{"compound": "wurtzite ZnS", "space_group": "P63mc", "system": "+0.75% biaxial strain in the (0001) plane", "method": "DFT (PBEsol)", "elastic stiffness constant C33 [GPa]": 145.4, "elastic stiffness constant C44 [GPa]": 28.63, "strain-induced change in total energy [meV atom⁻¹]": 0.642, "average in-plane stress (tensile positive) [GPa]": 1.177, "isotropic Poisson ratio (VRH)": 0.305, "longitudinal sound velocity v_l (polycrystalline) [km s⁻¹]": 5.373, "experimental value": "unstrained ZnS (P63mc): C33 = 140 GPa (single crystal, ultrasonic), C44 = 29 GPa (single crystal, ultrasonic), Poisson's ratio = 0.31 (single crystal); unstrained ZnS (sphalerite, F-43m): longitudinal speed of sound = 5.38 km/s (isotropic polycrystal average)"}
{"compound": "RbYS2", "space_group": "R-3m", "method": "DFT (PBEsol)", "elastic stiffness constant C33 [GPa]": 83.14, "elastic stiffness constant C44 [GPa]": 28.23, "isotropic Poisson ratio (VRH)": 0.243, "longitudinal sound velocity v_l (polycrystalline) [km s⁻¹]": 4.759, "transverse acoustic velocity v_T in polycrystalline form [km s⁻¹]": 2.773, "Θ_D (elastic) [K]": 307.5}
{"compound": "Ga2NP", "space_group": "R3m, rhombohedral", "method": "DFT (PBEsol)", "elastic stiffness constant C33 [GPa]": 249.9, "elastic stiffness constant C44 [GPa]": 54.14, "isotropic Poisson ratio (VRH)": 0.282, "empirically estimated Vickers hardness [GPa]": 8.591, "longitudinal sound velocity v_l (polycrystalline) [km s⁻¹]": 6.166, "transverse acoustic velocity v_T in polycrystalline form [km s⁻¹]": 3.399}
{"compound": "intermetallic ScPt", "space_group": "R-3m, rhombohedral", "method": "DFT (PBEsol)", "elastic stiffness constant C33 [GPa]": 231.8, "elastic stiffness constant C44 [GPa]": 38.39, "highest Γ-point phonon frequency of the simulation cell [cm-1]": 232.4, "isotropic Poisson ratio (VRH)": 0.367, "longitudinal sound velocity v_l (polycrystalline) [km s⁻¹]": 4.284, "transverse acoustic velocity v_T in polycrystalline form [km s⁻¹]": 1.962}
{"compound": "molybdenum zirconium nitride (MoZr3N4)", "space_group": "P-6m2, hexagonal", "method": "DFT (PBEsol)", "elastic stiffness constant C33 [GPa]": 504.1, "elastic stiffness constant C44 [GPa]": 96.36, "isotropic Poisson ratio (VRH)": 0.322, "longitudinal sound velocity v_l (polycrystalline) [km s⁻¹]": 7.422, "transverse acoustic velocity v_T in polycrystalline form [km s⁻¹]": 3.800, "Θ_D (elastic) [K]": 566.0}
{"compound": "Be (beryllium)", "space_group": "P63/mmc, hexagonal", "system": "external pressure of 6 GPa", "method": "DFT (PBE)", "elastic stiffness constant C33 [GPa]": 423.4, "elastic stiffness constant C44 [GPa]": 177.1, "isotropic Poisson ratio (VRH)": 0.077, "longitudinal sound velocity v_l (polycrystalline) [km s⁻¹]": 13.70, "transverse acoustic velocity v_T in polycrystalline form [km s⁻¹]": 9.275, "Θ_D (elastic) [K]": 1535, "experimental value": "Be (P63/mmc) at ambient pressure: C33 = 349 GPa (single crystal), Poisson's ratio = 0.05 (isotropic), transverse speed of sound = 8.88 km/s (isotropic); Be (hcp, P63/mmc) at ambient pressure: C44 = 163 GPa (298 K), longitudinal speed of sound = 12720 m/s (293 K); Be (hexagonal, P63/mmc) at ambient pressure: Debye temperature = 1000 K (mean characteristic temperature)"}
{"compound": "KZnAs", "space_group": "P63/mmc", "method": "DFT (PBEsol)", "elastic stiffness constant C33 [GPa]": 42.17, "elastic stiffness constant C44 [GPa]": 15.37, "isotropic Poisson ratio (VRH)": 0.214, "longitudinal sound velocity v_l (polycrystalline) [km s⁻¹]": 4.228, "transverse acoustic velocity v_T in polycrystalline form [km s⁻¹]": 2.549, "Θ_D (elastic) [K]": 283.9}
{"compound": "ordered VTa0.5Nb0.5C2", "space_group": "P4/mmm, tetragonal", "method": "r2SCAN meta-GGA", "elastic stiffness constant C33 [GPa]": 670.4, "elastic stiffness constant C44 [GPa]": 187.9, "isotropic Poisson ratio (VRH)": 0.220, "longitudinal sound velocity v_l (polycrystalline) [km s⁻¹]": 8.367, "transverse acoustic velocity v_T in polycrystalline form [km s⁻¹]": 5.013, "Θ_D (elastic) [K]": 761.5}
{"compound": "CdSO4 (cadmium(II) sulfate)", "space_group": "I-4, tetragonal", "method": "DFT (PBEsol)", "elastic stiffness constant C33 [GPa]": 13.02, "elastic stiffness constant C44 [GPa]": 4.83, "isotropic Poisson ratio (VRH)": 0.363, "longitudinal sound velocity v_l (polycrystalline) [km s⁻¹]": 2.284, "transverse acoustic velocity v_T in polycrystalline form [km s⁻¹]": 1.058, "Θ_D (elastic) [K]": 136.0}
{"compound": "ordered AlP0.5As0.5", "space_group": "P-4m2, tetragonal", "system": "+1.5% biaxial strain parallel to (001)", "method": "DFT (PBEsol)", "elastic stiffness constant C33 [GPa]": 105.5, "elastic stiffness constant C44 [GPa]": 55.51, "strain-induced change in total energy [meV atom⁻¹]": 3.426, "average in-plane stress (tensile positive) [GPa]": 1.677, "isotropic Poisson ratio (VRH)": 0.261, "longitudinal sound velocity v_l (polycrystalline) [km s⁻¹]": 6.584}
{"compound": "titanium tantalum niobium carbide (TiTaNb2C4)", "space_group": "I-4m2, tetragonal", "method": "r2SCAN meta-GGA", "elastic stiffness constant C33 [GPa]": 679.1, "elastic stiffness constant C44 [GPa]": 195.9, "isotropic Poisson ratio (VRH)": 0.207, "longitudinal sound velocity v_l (polycrystalline) [km s⁻¹]": 8.332, "transverse acoustic velocity v_T in polycrystalline form [km s⁻¹]": 5.064, "Θ_D (elastic) [K]": 750.0}
{"compound": "ordered Sc0.5Ga0.5N", "space_group": "P3m1, trigonal", "system": "keeping the ScInN2 lattice", "method": "DFT (PBEsol)", "elastic stiffness constant C33 [GPa]": 142.1, "elastic stiffness constant C44 [GPa]": 56.17, "isotropic Poisson ratio (VRH)": 0.216, "longitudinal sound velocity v_l (polycrystalline) [km s⁻¹]": 6.218, "transverse acoustic velocity v_T in polycrystalline form [km s⁻¹]": 3.741, "Θ_D (elastic) [K]": 501.9}
{"compound": "ScAuO2", "space_group": "P63/mmc", "method": "DFT (PBEsol)", "elastic stiffness constant C33 [GPa]": 385.9, "elastic stiffness constant C44 [GPa]": 18.62, "isotropic Poisson ratio (VRH)": 0.368, "longitudinal sound velocity v_l (polycrystalline) [km s⁻¹]": 4.989, "transverse acoustic velocity v_T in polycrystalline form [km s⁻¹]": 2.281, "Θ_D (elastic) [K]": 320.8}
{"compound": "Ti3Mo3Al2", "space_group": "R32", "method": "r2SCAN meta-GGA", "elastic stiffness constant C33 [GPa]": 265.5, "elastic stiffness constant C44 [GPa]": 67.99, "isotropic Poisson ratio (VRH)": 0.334, "longitudinal sound velocity v_l (polycrystalline) [km s⁻¹]": 6.260, "transverse acoustic velocity v_T in polycrystalline form [km s⁻¹]": 3.122, "Θ_D (elastic) [K]": 416.6}
{"compound": "VWSi4", "space_group": "P4/mmm", "method": "r2SCAN meta-GGA", "elastic stiffness constant C33 [GPa]": 514.0, "elastic stiffness constant C44 [GPa]": 226.1, "orientationally averaged unscreened plasma frequency [eV]": 3.626, "intraband plasma energy for polarisation parallel to the basal plane [eV]": 4.011, "ω_p ∥ c [eV]": 2.695, "bulk resistivity × MFP, directional mean [10⁻¹⁶ Ω m²]": 19.17}
{"compound": "cristobalite-type boron orthophosphate", "space_group": "I-4, tetragonal", "method": "DFT (PBEsol)", "elastic stiffness constant C33 [GPa]": 158.8, "elastic stiffness constant C44 [GPa]": 61.24, "isotropic Poisson ratio (VRH)": 0.109, "longitudinal sound velocity v_l (polycrystalline) [km s⁻¹]": 7.029, "transverse acoustic velocity v_T in polycrystalline form [km s⁻¹]": 4.656, "Θ_D (elastic) [K]": 688.4}
{"compound": "B4 zinc(II) oxide", "method": "DFT (PBEsol)", "elastic stiffness constant C33 [GPa]": 216.3, "elastic stiffness constant C44 [GPa]": 35.29, "isotropic Poisson ratio (VRH)": 0.377, "longitudinal sound velocity v_l (polycrystalline) [km s⁻¹]": 5.903, "transverse acoustic velocity v_T in polycrystalline form [km s⁻¹]": 2.624, "Θ_D (elastic) [K]": 387.3, "experimental value": "C33 = 209.5 GPa (wurtzite, 298 K), C44 = 42.5 GPa (hexagonal (6mm), single crystal), Poisson's ratio = 0.36 (polycrystal, 298 K), longitudinal speed of sound = 6.33 km/s, transverse speed of sound = 3 km/s, Debye temperature = 416 K (wurtzite, calorimetric, low-temperature limit)"}
{"compound": "InBN2", "space_group": "P-4m2", "system": "-0.5% biaxial strain in the (001) plane", "method": "DFT (PBEsol)", "elastic stiffness constant C33 [GPa]": 442.0, "elastic stiffness constant C44 [GPa]": 119.4, "strain-induced change in total energy [meV atom⁻¹]": 0.654, "average in-plane stress (tensile positive) [GPa]": -1.859, "isotropic Poisson ratio (VRH)": 0.281, "longitudinal sound velocity v_l (polycrystalline) [km s⁻¹]": 7.638}
{"compound": "scandium indium aluminum nitride (ScInAlN3)", "space_group": "P3m1, trigonal", "method": "DFT (PBEsol)", "elastic stiffness constant C33 [GPa]": 439.0, "elastic stiffness constant C44 [GPa]": 111.9, "isotropic Poisson ratio (VRH)": 0.251, "longitudinal sound velocity v_l (polycrystalline) [km s⁻¹]": 8.033, "transverse acoustic velocity v_T in polycrystalline form [km s⁻¹]": 4.634, "Θ_D (elastic) [K]": 695.8}
{"compound": "intermetallic Ga3Ni2", "space_group": "P-3m1, trigonal", "method": "DFT (PBEsol)", "elastic stiffness constant C33 [GPa]": 307.5, "elastic stiffness constant C44 [GPa]": 70.95, "isotropic Poisson ratio (VRH)": 0.274, "longitudinal sound velocity v_l (polycrystalline) [km s⁻¹]": 5.529, "transverse acoustic velocity v_T in polycrystalline form [km s⁻¹]": 3.087, "Θ_D (elastic) [K]": 429.8}
{"compound": "stannite CZGS", "space_group": "I-42m, tetragonal", "method": "DFT (PBEsol)", "elastic stiffness constant C33 [GPa]": 114.9, "elastic stiffness constant C44 [GPa]": 50.06, "isotropic Poisson ratio (VRH)": 0.317, "longitudinal sound velocity v_l (polycrystalline) [km s⁻¹]": 5.457, "transverse acoustic velocity v_T in polycrystalline form [km s⁻¹]": 2.827, "Θ_D (elastic) [K]": 358.2, "experimental value": "Debye temperature = 340 K (polycrystal, from elastic constants, from ultrasonic pulse-echo speeds of sound)"}
{"compound": "potassium yttrium oxide (KYO2)", "space_group": "R-3m, rhombohedral", "method": "BLYP", "elastic stiffness constant C33 [GPa]": 133.4, "elastic stiffness constant C44 [GPa]": 32.78, "isotropic Poisson ratio (VRH)": 0.235, "longitudinal sound velocity v_l (polycrystalline) [km s⁻¹]": 6.049, "transverse acoustic velocity v_T in polycrystalline form [km s⁻¹]": 3.558, "Θ_D (elastic) [K]": 457.5}
{"compound": "2H-tin(IV) sulfide", "system": "-0.5% biaxial strain parallel to (0001)", "method": "PBE+D3(BJ)", "elastic stiffness constant C33 [GPa]": 30.45, "elastic stiffness constant C44 [GPa]": 10.83, "strain-induced change in total energy [meV atom⁻¹]": 0.567, "average in-plane stress (tensile positive) [GPa]": -0.766, "isotropic Poisson ratio (VRH)": 0.238, "experimental value": "unstrained SnS2 (2H (also labelled 1T), trigonal berndtite, P-3m1): C33 = 39 GPa (single crystal, 295 K, rho*v_L^2 from time-domain Brillouin scattering velocity)"}
{"compound": "AlB2-type hafnium diboride", "system": "external pressure of 10 GPa", "method": "DFT (PBEsol)", "elastic stiffness constant C33 [GPa]": 534.3, "elastic stiffness constant C44 [GPa]": 307.8, "isotropic Poisson ratio (VRH)": 0.148, "longitudinal sound velocity v_l (polycrystalline) [km s⁻¹]": 7.571, "transverse acoustic velocity v_T in polycrystalline form [km s⁻¹]": 4.867, "Θ_D (elastic) [K]": 753.5, "experimental value": "HfB2 (P6/mmm) at ambient pressure: Poisson's ratio = 0.12 (298 K), Debye temperature = 550 K"}